Formula	Space group	System	Theory	Remark	Result	expt.
lithium mercury iridium oxide Li$_{2}$Hg$_{2}$IrO$_{6}$	C2/m	-	r2SCAN	-	calculated VBM–CBM gap 0.07 eV	-
indium cadmium chromium bromide InCdCrBr$_{6}$	P312	-	SevenNet-l3i5 (machine-learned potential)	-	Voigt–Reuss–Hill shear modulus 7.28 GPa; VRH Young's modulus 18.86 GPa; stiffness matrix element C11 33.73 GPa; stiffness matrix element C12 16.77 GPa; stiffness matrix element C13 8.08 GPa; stiffness matrix element C33 16.83 GPa	-
LN-type zinc metastannate	-	temperature: 300, bands: hse06, carriers: electrons, doping: 19	phonons at Γ and the response to a field (r2SCAN)	-	AMSET input static dielectric constant ε$_{0}$ 15.7; ħω_po 59 meV	-
InGeGaTe3	I4mm	+2% biaxial strain in the (100) plane, other dimensions held	PET-OMat-S (machine-learned potential)	-	lowest optical phonon frequency at Γ (imaginary shown as negative) -73.19 cm⁻¹	-
intermetallic BaIn$_{4}$Sn$_{3}$	P4/mmm	-	r2SCAN	-	ε″ (interband, 3 eV) 16; ε″ (interband, 5 eV) 3.5	-
ordered HgTe$_{0.5}$S$_{0.5}$	P$\bar{4}$m2	-	HSE06	-	calculated electronic band gap E$_{g}$ with SOC included 0.00 eV	-
ordered Cs$_{0.4}$Li$_{0.6}$At	C2/m	(100) in-plane biaxial strain of +2.4%	HSE06	-	lowest optical phonon frequency at Γ (imaginary shown as negative) -46.98 cm⁻¹	-
Nb$_{4}$C$_{2}$AsP	P$\bar{6}$m2	-	r2SCAN	-	volume per atom 14.0 Å3/atom	-
BaV$_{3}$(BO$_{3}$)$_{4}$	P1	-	r2SCAN+U	-	stiffness matrix element C$_{44}$ 53.5 GPa; stiffness matrix element C$_{55}$ 52.1 GPa; stiffness matrix element C$_{66}$ 61.3 GPa; stiffness matrix element C$_{14}$ -5.8 GPa; stiffness matrix element C$_{15}$ -23.0 GPa; stiffness matrix element C$_{16}$ -16.0 GPa	-
thallium plutonium oxide TlPu$_{3}$O$_{9}$	P$\bar{1}$	-	r2SCAN+U	-	ΔH$_{f}$ -2.47 eV atom⁻¹	-
tetragonal perovskite strontium stannate	-	Sr-site vacancy (VSr)	r2SCAN with HSE06 band edges	-	ZPL energy for electron capture by the -1 charge state 2.20 eV; relaxation energy for electron capture in charge state -1 1.07 eV; mean phonon energy ħω for electron capture at q = -1 50 meV; lower limit of the Huang-Rhys parameter for electron capture at q = -1 21.2; classical electron capture barrier for charge state -1 0.30 eV; peak emission energy E$_{em}$ for electron capture at charge -1 (if radiative) 1.13 eV	-
Tl(0001) on Pb-ended PbTiO3(100) (tetragonal perovskite structure)	-	-	r2SCAN+rVV10 with HSE06 band edges	-	Φ$_{Bn}$ 1.01 eV	-
intermetallic MoCrRh$_{2}$	I4/mmm	-	r2SCAN	-	wavelength of the reflectance dip 670 nm; reflectance at the dip 61 %	-
fergusonite yttrium niobate	C2/c	-	HSE06	-	volume per atom 12.2 Å3/atom	volume = 12.22 Å³/atom (diffraction)
rock-salt EuTe	Fm-3m	-	r2SCAN+rVV10	-	ΔH$_{f}$ -1.97 eV atom⁻¹	formation enthalpy = -389.9 kJ/mol (rock-salt, 298 K)
LiSbF6	R-3	at 300 K	r2SCAN	-	a-axis phonon thermal conductivity κ$_{ph}$ 1.8 W/mK; phonon thermal conductivity along b 1.8 W/mK; κ$_{lat}$ (c axis) 2.0 W/mK	-
nickel manganese chromium oxide NiMnCr$_{2}$O$_{6}$	R3	temperature: 600 K	r2SCAN+U	-	lattice thermal conductivity along the a axis within a single 100 nm grain 7.7 W/mK; phonon thermal conductivity in the b direction inside one 100 nm grain 7.7 W/mK; κ$_{L}$ ∥ c (within one 100 nm grain) 7.4 W/mK	-
Ba$_{2}$Mn$_{2}$Sb$_{2}$O	P6$_{3}$/mmc	-	r2SCAN+rVV10	-	stiffness matrix element C$_{11}$ 89.8 GPa; stiffness matrix element C$_{12}$ 39.1 GPa; stiffness matrix element C$_{13}$ 28.3 GPa; stiffness matrix element C$_{33}$ 76.3 GPa; stiffness matrix element C$_{44}$ 37.8 GPa	-
4H-silicon carbide	-	F-P pair (FC–PC)	HSE06	F_C–P_C(+4) may not be converged	metastable charge-state transition level (4+/3+) referenced to the VBM 0.53 eV; metastable charge-state transition level (4+/3+) under the CBM 2.61 eV	-
intermetallic Pd$_{6}$CuSn	P4/mmm	-	r2SCAN	-	ρλ along the worst axis 10.5 ×10⁻¹⁶ Ω m²	-
MgMnP$_{2}$O$_{7}$	P2$_{1}$/c	-	r2SCAN+U	-	P–O nearest-neighbor distance 1.50 Å; Mg–O nearest-neighbor distance 1.96 Å; Mn–O nearest-neighbor distance 2.11 Å	-
cesium lithium mercury sulfide CsLiHgS$_{2}$	Cmme	Li-on-Hg antisite defect (LiHg)	r2SCAN+rVV10 with HSE06 band edges	-	charge-state transition level (+/0) referenced to the VBM 0.98 eV; charge-state transition level (+/0) under the CBM 2.51 eV; charge-state transition level (0/-) referenced to the VBM 1.11 eV; charge-state transition level (0/-) under the CBM 2.38 eV	-
Fe2Co	P-3m1	-	HSE06	-	lowest optical phonon frequency at Γ (imaginary shown as negative) 176.1 cm⁻¹	-
intermetallic Hf$_{4}$FeCo	I422	-	r2SCAN	-	mean net atomic charge of Hf from Bader analysis 0.93 e; mean net atomic charge of Fe from Bader analysis -1.81 e; mean net atomic charge of Co from Bader analysis -1.90 e	-